{"formula": "rock-salt manganous sulfide", "xc": "PBE+D3", "remark": "D3 may have made this false", "spin moment of manganese [μB]": 3.99, "expt.": "ordered moment = 5 μB (α, for Mn, low temperature, neutron diffraction)"}
{"formula": "yttrium manganate", "sg": "P6₃cm", "xc": "revPBE", "spin moment of manganese [μB]": 3.10, "expt.": "ordered moment = 3.24 μB (hexagonal, for Mn, 6 K, neutron powder diffraction)"}